Simulation summary

r²SCAN+rVV10 predicts that PdIn2Se4 [P4/mcc] has a calculated density of 6.01 g/cm3, an energy above the lowest-energy combination of other phases of 11 meV per atom and a cohesive energy of 3.51 eV per atom.
r²SCAN gives barium tetraborate [Pnma] a bandgap (r2SCAN, SOC not included) of 7.20 eV.
HSE gives C10H10ClFN2OS [P-1] a calculated minimum direct energy gap of 3.70 eV and a calculated Eg (with SOC) of 3.68 eV.
r²SCAN gives TaNbW14 [Cmmm] a shortest W–W bond length of 2.73 Å, a dNN(Nb–W) of 2.76 Å and a dNN(Ta–W) of 2.76 Å.
r²SCAN gives Ti4N5 [I4/m] a shear modulus of elasticity of 168 GPa and an elastic modulus (E) of 408 GPa.
r²SCAN gives SrMgAl [Pnma] a lightness in the CIE L*a*b* color space of 81, an a* of 4, a b* of 1 and a C*ab of 5.
LDA gives 2H-copper aluminum oxide [P6_3/mmc] (+1% isotropic strain within the (10-10) plane) a calculated direct band gap of 2.507 eV.
r²SCAN gives quartz-type aluminum arsenate an rms vibrational amplitude of aluminum in the c direction at 298 K of 0.101 Å, an rms displacement of Al perpendicular to c at 298 K of 0.095 Å, an rms vibrational amplitude of arsenic in the c direction at 298 K of 0.097 Å, an rms displacement of As perpendicular to c at 298 K of 0.092 Å, an rms vibrational amplitude of oxygen in the c direction at 298 K of 0.125 Å and an rms displacement of O perpendicular to c at 298 K of 0.123 Å.
DD-RSH-CAM with spin-orbit coupling predicts that strontium nitrate [Pa-3] has a calculated energy by which the lowest direct gap exceeds the band gap with the DD-RSH-CAM functional of 0.00 eV.
BEEF-vdW gives C substituting for O (site 1 of 2) in KSrNb2O6 [Cmmm] (1 in 18) (remark: doubtful: it includes the strain energy of another functional's geometry) a substitutional energy of 6.01 eV.
r²SCAN+rVV10 with HSE06 band edges gives N substituting for S in germanium monosulfide [P2_1/m] (optimal growth conditions for forming the defect) (remark: The perfect crystal gains by a distortion that a defect or a carrier set off in another calculation, so it is probably unstable at 0 K, and these numbers are for the undistorted form) a defect formation energy ΔHD,q (q = 0, EF = EV) of 1.71 eV and a defect formation energy ΔHD,q (q = -1, EF = EV) of 1.72 eV.
r²SCAN+U gives Sr4CoTaO8 [Cmmm] (temp. 300 K) a phonon frequency below which 50% of the heat is carried of 66 cm-1 and a phonon frequency below which 90% of the heat is carried of 261 cm-1.
HSE06 with spin–orbit coupling gives electrons in the conduction band of BaLaCuSeS2 [Cmcm] a thermopower S with 1e+18 carriers/cm³ at 300 K of -434 μV K⁻¹, a thermopower S with 1e+19 carriers/cm³ at 300 K of -242 μV K⁻¹ and a thermopower S with 1e+20 carriers/cm³ at 300 K of -85 μV K⁻¹.
PET-OMAD-S (machine-learned potential) gives Pd substituting for Rh (next to 11 Nb and 3 Rh) in Nb13Rh3 [Amm2] (substituted fraction x = 1/6) a substitutional energy of 0.31 eV.
r²SCAN+rVV10 with HSE06 band edges predicts that P4/nmm ZrSiSe(001) on a P-3m1 HfS2(0001) substrate (remark: this method failed a lab check: a barrier's change between two metals on one substrate) has a ΦBn of 0.30 eV and a ΦBp of 1.54 eV.
LDA predicts that Na3MoO3F3 [R3] has an atomic volume of 12.3 Å³ per atom. Experiment gives it a volume of 13.31 Å³/atom (diffraction).